Computed values

Hf₃ZrSeTe₇ in Cm; r2SCAN+rVV10; theoretical band gap E_g: 0.0 eV
phenakite (Be₂SiO₄); r²SCAN; theoretical band gap E_g: 6.7 eV [expt.: band gap = 8.5 eV (single crystal, 300 K, estimate from VUV reflection and luminescence excitation spectra)]